First-principles data

compound	space group	case	functional	remark	result	measured
ZrS2(0001)/Cs2SnCl6(111) junction	-	-	r2SCAN+rVV10	-	work of separation 0.258 J/m²; shortest distance across 3.68 Å; interface dipole 0.224 eV	-
Sr2Sb2O2Se3	C2/m	-	r²SCAN	-	quadrupole coupling size (Sb) 293 MHz; highest NQR line (Sb) 87.8 MHz; field gradient Vzz (O) 8.77 ×10²¹ V/m²; field gradient's asymmetry (O) 0.03; quadrupole coupling size (O) 5.43 MHz; highest NQR line (O) 1.63 MHz	-
ZnSiSb2	I-42d	-	GGA-PBEsol	-	lowest optical phonon at the zone centre (negative if imaginary) 52.69 cm⁻¹; mean lattice thermal conductivity at 300 K 17.98 W/(m K); lattice thermal conductivity across the c axis at 300 K 17.99 W/(m K); lattice thermal conductivity along the c axis at 300 K 17.95 W/(m K); mean lattice thermal conductivity at 300 K with a single isotope of each element 18.43 W/(m K)	-
NiB4	Cm	-	r²SCAN	-	energy of formation 0.01 eV/atom	-
Nb4CN2S2	P-3m1	-	vdW-DF3-opt2	-	energy of formation -1.11 eV/atom	-
KYRuH6	F-43m	-	r²SCAN	-	lowest optical phonon at the zone centre (negative if imaginary) 117.2 cm⁻¹; mean electronic relative permittivity 4.798; long-wavelength refractive index (mean over directions) 2.190; birefringence (extraordinary less ordinary index) 0.000	-
C10H6AgNO2	P-1	-	r2SCAN+rVV10	-	mean Bader charge (Ag) 0.63 e; mean Bader charge (C) 0.27 e; mean Bader charge (O) -1.23 e; mean Bader charge (N) -1.30 e; mean Bader charge (H) 0.08 e	-
C6H13CdNO9	P21	-	r2SCAN+rVV10	-	hole density of states mass 7.0 m_e; effective density of valence states at 300 K 4.7e+20 per cm³; distance to the next valence band 0.11 eV	-
Pr2Be2GeO7	P-421m	-	r²SCAN	-	electronic permittivity 3.63; ionic permittivity 7.38; refractive index 1.91; birefringence 0.046; reflectance below the gap 0.097; electronic polarisability 16.0 Å³ per formula unit	-
Hf3Fe4As4	Pm	-	r²SCAN	-	sizes of spin moments (with spin-orbit coupling, Fe) 2.54 μB	-
Ba2Au3Ga5	Ibam	-	r²SCAN	-	nearest neighbours (Au–Ga) 2.65 Å; nearest neighbours (Ga–Ga) 2.65 Å; nearest neighbours (Ba–Ga) 3.47 Å	-
RbLi2Ga2(BO3)3	P2/c	calculated at 600 K	r²SCAN	-	isochoric heat capacity 3.02 MJ/(m³ K)	-
Rb3AgGe4	Pmmn	-	r²SCAN	-	volume 33.5 Å³/atom	-
KAuSe	Cmcm	-	r2SCAN+rVV10	-	volume 28.5 Å³/atom	volume = 29.27 Å³/atom (diffraction)
amorphous Si50La25Zr25 oxide	-	-	r2SCAN+rVV10	a learned potential made the glass	mean Born charge (La) 4.08 e; mean Born charge (O) -2.08 e; mean Born charge (Si) 3.38 e; mean Born charge (Zr) 4.78 e	-
CaCd7Te16	R-3	-	r2SCAN+rVV10	-	volume 31.4 Å³/atom	-
Cd4SeS3	R3m	(10-116) surface, ending in Cd4SeS3 over Cd4SeS3, from the bulk band edges	r2SCAN+rVV10	-	surface ionization energy 6.00 eV	-
Ba3Sc2O5S	P4/mmm	at 300 K	r²SCAN	-	lattice thermal conductivity (a) 4.3 W/(m K); lattice thermal conductivity (b) 4.3 W/(m K); lattice thermal conductivity (c) 1.7 W/(m K)	-
Mg2ZnWN4	I-42m	calculated at 300 K	r²SCAN	-	frequency below which heat is carried in 100 nm grains (50%) 96 cm-1; frequency below which heat is carried in 100 nm grains (90%) 240 cm-1	-
YIr3B2	P6/mmm	-	r²SCAN	-	highest mode slope 5.4 cm-1/GPa; highest mode Gruneisen parameter 2.20; least Gruneisen parameter of modes from 50 cm-1 -0.4; bulk modulus 262 GPa	-
ordered Ga0.5Al0.5F3	R-3	silicon on the gallium site, at the chemical potential limit most favorable to the defect	r2SCAN with HSE06 band edges	further charges may be stable	formation energy with Fermi level at valence band top (charge +1) -5.19 eV; formation energy with Fermi level at valence band top (charge 0) 2.08 eV	-
SrCuPS4	I-4	-	r2SCAN+rVV10 shifted to the HSE06 gap	-	onset of direct absorption at 1 per μm 3.21 eV; calculated onset above band gap 0.06 eV; onset of direct absorption at 10 per μm 3.53 eV; direct absorption at 589 nm 0.00 per μm; efficiency of an ideal solar cell 0.5 μm thick by direct absorption 2.7 %	-
3R-tungsten disulphide	-	uniaxially strained by +1% along [11-20]	r2SCAN+D3(BJ)	without LO-TO splitting	top optical phonon 436 cm-1	WS2 (P63/mmc): highest zone-centre phonon = 438 cm⁻¹ (at 300 K, by infrared reflectance, on a pressed pellet)
BaCa3Rh	P63/mmc	-	r²SCAN	-	volume 38.2 Å³/atom	-